Simulation summary

When La<sub>2</sub>Ir<sub>2</sub>Ga in C2/c is calculated with r2SCAN meta-GGA, the ΔE<sub>hull</sub> is 0.0 meV atom⁻¹, the cohesive energy is 5.84 eV/atom, the density of states at the Fermi level is 0.44 per eV per atom, the band value of the electronic specific heat coefficient is 5.15 mJ/(mol K²), the ρ<sub>calc</sub> is 10.95 g/cm3 and the formation energy with SOC is -0.839 eV/atom.
We ran PBEsol+DMFT on Ca<sub>2</sub>Co<sub>2</sub>BSi in C2/m and found that its γ is 10.266 mJ/(mol K²).
When Ba<sub>2</sub>SnS<sub>4</sub> in P2<sub>1</sub>/c is calculated with r2SCAN, harmonic, at constant volume, the isochoric heat capacity at 298 K from r2SCAN harmonic lattice dynamics is 163.1 J/(mol K).
When HfTa<sub>4</sub>Mo in C2/m is calculated with r2SCAN meta-GGA, the ΔE<sub>hull</sub> is 92 meV atom⁻¹, the cohesive energy is 7.30 eV/atom, the density of states at the Fermi level is 1.15 per eV per atom, the band value of the electronic specific heat coefficient is 16.26 mJ/(mol K²), the ρ<sub>calc</sub> is 15.17 g/cm3 and the formation energy with SOC is 0.002 eV/atom.
We ran r2SCAN meta-GGA on Ta<sub>3</sub>W in Immm and found that its heat capacity C<sub>p</sub> at 300 K is 99.6 J/(mol K), its gravimetric heat capacity (T = 300 K) is 0.137 J/g·K and its electronic heat capacity is 2.4 J/(mol K).
We ran r2SCAN meta-GGA on EuIrIn<sub>4</sub> in Cmcm and found that its ΔE<sub>hull</sub> is 12 meV atom⁻¹, its cohesive energy is 3.64 eV/atom, its density of states at the Fermi level is 0.50 per eV per atom, its band value of the electronic specific heat coefficient is 7.08 mJ/(mol K²), its ρ<sub>calc</sub> is 9.38 g/cm3 and its formation energy with SOC is -0.492 eV/atom.
When Ti3Al2O in P4132 is calculated with r2SCAN, harmonic, the r2SCAN ratio of the top to the bottom of the first phonon gap (1 if gapless) is 1.02, the zero-point energy (r2SCAN) is 55.0 meV atom⁻¹ and the r2SCAN phonon entropy S<sub>ph</sub>(298 K) is 117.6 J/(mol K).
We ran r2SCAN meta-GGA on hexagonal perovskite Ba<sub>5</sub>Nb<sub>4</sub>O<sub>15</sub> and found that its equilibrium volume at 300 K is 14.62 A^3/atom, its density at 300 K is 6.15 g/cm3, its static bulk modulus is 121 GPa, its volumetric elastic modulus at 0 K is 118 GPa, its volumetric elastic modulus at 300 K is 114 GPa and its heat capacity C<sub>p</sub> at 300 K is 497 J/(mol K). As measured, it has a volume of 14.28 Å³/atom (298 K, diffraction).
We ran r2SCAN+rVV10 on Eu<sub>2</sub>AgTe<sub>4</sub> in P-4m2 and found that its ΔE<sub>hull</sub> is 0.0 meV atom⁻¹, its cohesive energy is 3.74 eV/atom, its density of states at the Fermi level is 0.79 per eV per atom, its band value of the electronic specific heat coefficient is 13.02 mJ/(mol K²), its ρ<sub>calc</sub> is 7.37 g/cm3 and its formation energy with SOC is -1.172 eV/atom.
When Pd<sub>5</sub>InAl<sub>2</sub> in Cmmm is calculated with r2SCAN, harmonic, the r2SCAN ratio of the top to the bottom of the first phonon gap (1 if gapless) is 1, the zero-point energy (r2SCAN) is 28.8 meV atom⁻¹ and the r2SCAN phonon entropy S<sub>ph</sub>(298 K) is 284.0 J/(mol K).
We ran r2SCAN meta-GGA on NaNbO<sub>3</sub> in Pna2<sub>1</sub> and found that its C<sub>v</sub>(50 K) is 15.0 J/(mol K), its C<sub>v</sub>(100 K) is 45.0 J/(mol K), its C<sub>v</sub>(200 K) is 81.5 J/(mol K), its C<sub>v</sub>(298 K) is 99.0 J/(mol K), its C<sub>v</sub>(600 K) is 116.5 J/(mol K) and its C<sub>v</sub>(1000 K) is 121.5 J/(mol K).
We ran r2SCAN+rVV10 on amorphous ITO (In:Sn = 64:36) (remark: a learned potential made the glass) and found that its vibrational entropy at 300 K is 2.57 k_B per atom and its ZPVE is 63.5 meV atom⁻¹.